DFT results

At the r2SCAN level, D022 TiAl3 shows a volume of 15.6 Å³/atom. According to r2SCAN+rVV10, tetragonal KGaH4 (#141) has a volume of 14.3 Å³/atom. Experimentally, KGaH4 (Pnma) has a volume of 15.26 Å³/atom (diffraction). According to PET-OMAD-S (machine-learned potential), trigonal WAlN2 (#156) has a volume of 11.0 Å³/atom. According to r2SCAN, A15 Nb3Te has a volume of 18.3 Å³/atom. At the PBE level, α-GeTe ((0001) in-plane biaxial strain of -1%) shows a volume of 27.8 Å³/atom. In the lab, unstrained GeTe (Fm-3m) shows a volume of 27.16 Å³/atom (diffraction). According to HSEsol, orthorhombic RbMgAuS2 (#67) has a volume of 25.2 Å³/atom. At the PBE level, CsCl-type ScRu ((001) in-plane biaxial strain of -1%) shows a volume of 16.4 Å³/atom. Experimentally, unstrained ScRu (Pm-3m) has a volume of 16.43 Å³/atom (diffraction). According to r2SCAN+rVV10, tetragonal RbInS2 (#122) has a volume of 29.4 Å³/atom. Measurements on RbInS2 (C2/c) find a volume of 29.33 Å³/atom (diffraction). At the r2SCAN level, trigonal NaCaCu2As2 (#164) shows a volume of 20.2 Å³/atom. At the r2SCAN level, cubic Ca3Ir4Si4 (#217) shows a volume of 18.6 Å³/atom. In the lab, it shows a volume of 18.55 Å³/atom (diffraction). At the HSE06 level, rhombohedral RbInO2 (#166) shows a volume of 15.5 Å³/atom. According to PBE, cubic Fe3S4 (#227) has a volume of 15.2 Å³/atom. Experimentally, it has a volume of 17.20 Å³/atom (diffraction). At the r2SCAN+rVV10 level, NaPH2S4 (P21) shows a volume of 19.6 Å³/atom. According to LDA, pyrite-type AuSb2 (P = 8 GPa) has a volume of 23.1 Å³/atom. In the lab, AuSb2 (Pa-3) at ambient pressure shows a volume of 24.60 Å³/atom (diffraction). According to PBEsol, B3 BeSe ((001) in-plane biaxial strain of -1.5%) has a volume of 16.5 Å³/atom. According to SevenNet-l3i5 (machine-learned potential), trigonal InGa2Bi3 (#156) has a volume of 35.6 Å³/atom. At the PBE level, orthorhombic LuFeB2 (#62) shows a volume of 11.0 Å³/atom. According to LDA, tetragonal CaCuSe2 (#123) has a volume of 21.6 Å³/atom. According to r2SCAN+U, monoclinic K2Fe(CO3)2 (#12) has a volume of 12.2 Å³/atom. At the r2SCAN+rVV10 level, tetragonal LiRuAs (#129) shows a volume of 16.2 Å³/atom. At the r2SCAN level, hexagonal Sr2Au2GeSi (#187) shows a volume of 25.0 Å³/atom. At the r2SCAN+U level, Fe(HF2)F2 (Cc) shows a volume of 10.9 Å³/atom. According to r2SCAN+rVV10, L21 HfNi2Ga has a volume of 13.5 Å³/atom. As measured, HfNi2Ga (Fm-3m) has a volume of 13.81 Å³/atom (diffraction). At the HSE06 level, rhombohedral Sr3Ho2O6 (#167) shows a volume of 15.8 Å³/atom.